Calculations on IrSi₃As₃ [Cm, no. 8] with hybrid DFT (HSE06) yield a calculated band gap Eg of 1.6 eV. Experiment gives it a band gap of 1.2 eV (powder, diffuse reflectance).
With PBE+D3(BJ), we obtain for ordered TiSe₁.₅Te₀.₅ [P3m1, no. 156] (under biaxial strain of +1% in the (0001) plane, other dimensions fixed) a calculated band gap Eg of 0.0 eV.
Calculations on a freestanding sheet of ordered Hf₀.₅Ti₀.₅S₂ (under an in-plane biaxial strain of +2%) with hybrid DFT (HSE06) yield a calculated band gap Eg of 1.5 eV.
Calculations on ordered Sn₀.₅Si₀.₅O₂ [Cmmm, no. 65] with DFT (PBEsol) yield a calculated band gap Eg of 2.1 eV.